Computed values

Task: estimate the r²SCAN+SOC result for titanium(II) telluride (TiTe) in P6_3/mmc.
Answer: Ti orbital moment for magnetization along the c axis -0.029 μ_B

Q: What does HSE06 give for chalcopyrite magnesium silicon arsenide?
A: The theoretical band-gap energy is 1.78 eV.
When it is measured, the optical gap is 1.83 eV (at an unstated temperature).